## orthorhombic M-type lanthanum hexaferrite (LaFe12O19)
r2SCAN+U results
ΔE_hull: 33 meV/atom
total density of states (TDOS) at EF: 0.25 per eV per atom
bare electronic specific heat coefficient γ: 18.9 mJ/(mol K²)
theoretical density: 5.33 g/cm^3

## calcium gold germanide (Ca2Au7Ge2) (No. 12)
r2SCAN meta-GGA results
ΔE_hull: 93 meV/atom
cohesive energy: 3.65 eV per atom
total density of states (TDOS) at EF: 0.36 per eV per atom
bare electronic specific heat coefficient γ: 9.2 mJ/(mol K²)
theoretical density: 11.69 g/cm^3
E_form (SOC): -0.386 eV per atom

## Al5Co2NiPtRu (No. 38)
PBEsol+DMFT results
coefficient of the T-linear term in the electronic heat capacity: 16.63 mJ/(mol K²)

## La3SbSi (No. 65)
r2SCAN+rVV10 results
ΔE_hull: 35 meV/atom
cohesive energy: 5.04 eV per atom
total density of states (TDOS) at EF: 0.45 per eV per atom
bare electronic specific heat coefficient γ: 5.30 mJ/(mol K²)
theoretical density: 6.12 g/cm^3
E_form (SOC): -0.978 eV per atom

## intermetallic Ni2RhPd (No. 139)
r2SCAN meta-GGA results
ΔE_hull: 56 meV/atom
cohesive energy: 4.66 eV per atom
total density of states (TDOS) at EF: 1.06 per eV per atom
bare electronic specific heat coefficient γ: 9.96 mJ/(mol K²)
theoretical density: 10.72 g/cm^3

## intermetallic CoAl4 (No. 87)
DFT (PBEsol) results
lowest zone-center optical phonon frequency (negative if imaginary): 148.2 cm-1
mean linear expansion coefficient α at 300 K: 16.03 ppm/°C
overall Grueneisen parameter (T = 300 K): 2.178
CP(T = 300 K): 116.05 J/(mol K)
entropy at 298.15 K: 129.75 J/(mol K)

## Hf2S3Se3V (No. 156)
PBEsol+DMFT results
coefficient of the T-linear term in the electronic heat capacity: 70.605 mJ/(mol K²)

## BaPt3O6 (Cmmm)
PET-OMAD-S (machine-learned potential) results
lowest zone-center optical phonon frequency (negative if imaginary): 69.03 cm-1
mean linear expansion coefficient α at 300 K: 4.027 ppm/°C
overall Grueneisen parameter (T = 300 K): 0.860
CP(T = 300 K): 193.2 J/(mol K)
entropy at 298.15 K: 211.3 J/(mol K)

## lithium scandium telluride (LiSc2Te3) (No. 71)
r2SCAN+rVV10 results
ΔE_hull: 30 meV/atom
cohesive energy: 4.29 eV per atom
total density of states (TDOS) at EF: 0.45 per eV per atom
bare electronic specific heat coefficient γ: 6.30 mJ/(mol K²)
theoretical density: 5.27 g/cm^3
E_form (SOC): -1.350 eV per atom

## CsLaNaO6Ru (No. 216)
PBEsol+DMFT results
coefficient of the T-linear term in the electronic heat capacity: 25.35 mJ/(mol K²)

## Zr2WNi (P4/mmm)
r2SCAN meta-GGA results
ΔE_hull: 199 meV/atom
cohesive energy: 6.08 eV per atom
total density of states (TDOS) at EF: 0.80 per eV per atom
bare electronic specific heat coefficient γ: 7.52 mJ/(mol K²)
theoretical density: 10.02 g/cm^3
E_form (SOC): -0.069 eV per atom

## intermetallic Sc2Pt2InAl3 (No. 8)
r2SCAN meta-GGA results
ΔE_hull: 33 meV/atom
cohesive energy: 5.05 eV per atom
total density of states (TDOS) at EF: 0.37 per eV per atom
bare electronic specific heat coefficient γ: 6.96 mJ/(mol K²)
theoretical density: 7.77 g/cm^3
E_form (SOC): -0.967 eV per atom

## intermetallic LaTi2Fe9 (No. 166)
r2SCAN meta-GGA results
ΔE_hull: 70 meV/atom
cohesive energy: 4.65 eV per atom
total density of states (TDOS) at EF: 0.56 per eV per atom
bare electronic specific heat coefficient γ: 15.8 mJ/(mol K²)
theoretical density: 7.11 g/cm^3

## intermetallic Zr12TiAl3 (No. 123)
r2SCAN meta-GGA results
ΔE_hull: 31 meV/atom
cohesive energy: 5.44 eV per atom
total density of states (TDOS) at EF: 0.91 per eV per atom
bare electronic specific heat coefficient γ: 34.4 mJ/(mol K²)
theoretical density: 5.97 g/cm^3

## intermetallic Hf2NbMn3 (No. 123)
PBEsol+DMFT results
coefficient of the T-linear term in the electronic heat capacity: 24.780 mJ/(mol K²)

## RbHg2F8 (C2/m)
r2SCAN+rVV10 results
ΔE_hull: 69 meV/atom
cohesive energy: 2.37 eV per atom
total density of states (TDOS) at EF: 0.77 per eV per atom
bare electronic specific heat coefficient γ: 20.0 mJ/(mol K²)
theoretical density: 5.21 g/cm^3
E_form (SOC): -1.530 eV per atom

## CuV2O6 (P-1)
harmonic phonons in HSE06 (with PBEsol+U's Born charges) results
vibrational entropy at 298 K (HSE06): 168.3 J/(mol K)
HSE06 harmonic constant-volume heat capacity CV at 298 K: 160.2 J/(mol K)
high-to-low edge ratio of the lowest-lying vibrational band gap with the HSE06 hybrid functional (1 for a gapless spectrum): 1.03
highest Γ-point phonon frequency without LO-TO splitting (HSE06): 1041 cm-1
HSE06 most negative phonon frequency (0 if no imaginary modes): 0 cm-1
lowest zone-center optical phonon frequency (HSE06, imaginary shown as negative): 95 cm-1
measured: heat capacity = 175.1 J/(mol K) (powder, 320 K, DSC)

## intermetallic Ta2NbW2Al4 (No. 12)
PBEsol+DMFT results
coefficient of the T-linear term in the electronic heat capacity: 9.189 mJ/(mol K²)

## Cu10Sn3 in which Pt and Bi respectively replace 6 of 20 Cu and 1 of 6 Sn atoms
r2SCAN meta-GGA results
remark: it fails the test of stability
relative volume change upon formation from the pure elements: -8.67 %
formation energy: -0.168 eV/atom
energy relative to the lowest-energy decomposition products: 0.11 eV/atom

## intermetallic V2Pd3Pt4 (No. 12)
r2SCAN meta-GGA results
ΔE_hull: 13 meV/atom
cohesive energy: 5.34 eV per atom
total density of states (TDOS) at EF: 0.85 per eV per atom
bare electronic specific heat coefficient γ: 17.91 mJ/(mol K²)
theoretical density: 15.15 g/cm^3
E_form (SOC): -0.398 eV per atom

## vanadium boride (VB3) (No. 38)
r2SCAN meta-GGA results
ΔE_hull: 76 meV/atom
cohesive energy: 6.32 eV per atom
total density of states (TDOS) at EF: 0.30 per eV per atom
bare electronic specific heat coefficient γ: 2.84 mJ/(mol K²)
theoretical density: 4.63 g/cm^3

## gamma-CoV2O6 (P-1)
r2SCAN+U results
phonon entropy Sph(50 K): 6.3 J/(mol K)
phonon entropy Sph(100 K): 32.4 J/(mol K)
phonon entropy Sph(200 K): 98.1 J/(mol K)
phonon entropy Sph(298 K): 155.7 J/(mol K)
phonon entropy Sph(600 K): 286.2 J/(mol K)
phonon entropy Sph(1000 K): 393.3 J/(mol K)

## intermetallic Ba12PdAu5 (No. 12)
r2SCAN+rVV10 results
ΔE_hull: 17 meV/atom
cohesive energy: 3.28 eV per atom
total density of states (TDOS) at EF: 0.75 per eV per atom
bare electronic specific heat coefficient γ: 32.0 mJ/(mol K²)
theoretical density: 5.33 g/cm^3
E_form (SOC): -0.489 eV per atom

## intermetallic ZrFeRhAl (No. 216)
r2SCAN meta-GGA results
phonon entropy Sph(50 K): 4.4 J/(mol K)
phonon entropy Sph(100 K): 25.2 J/(mol K)
phonon entropy Sph(200 K): 71.6 J/(mol K)
phonon entropy Sph(298 K): 106.4 J/(mol K)
phonon entropy Sph(600 K): 172.8 J/(mol K)
phonon entropy Sph(1000 K): 222.8 J/(mol K)